According to r2SCAN+rVV10, TlPb2YTe4 [P2/m] has a calculated band gap of 1.0 eV.

According to an optimally tuned hybrid with spin-orbit coupling, monoclinic NaNbO₂F₂ [P2₁/c] has a calculated band gap of 6.0 eV.

According to HSE06 hybrid DFT, rhombohedral AcHO [R3̄m] has a calculated band gap of 4.4 eV.

According to HSE06 hybrid DFT, Na2B3N3S [P321] has a calculated band gap of 3.2 eV.

At the HSE06 hybrid DFT level, orthorhombic CsZnInCl₄ (cesium zinc indium chloride) [Pnma] shows a calculated band gap of 4.5 eV.

According to GW (G0W0@r2SCAN), orthorhombic Li₄TiS₃Br₂ [Imm2] has a calculated band gap of 2.7 eV.

According to r2SCAN meta-GGA, rhombohedral RbLuS₂ (rubidium lutetium sulfide) [R3̄m] has a calculated band gap of 2.6 eV. As measured, RbLuS2 (R-3m) has a band gap of 4.0 eV (doped, band edge in photoluminescence excitation).

At the r2SCAN+rVV10 level, B2SeS [Pmn21] shows a calculated band gap of 1.7 eV.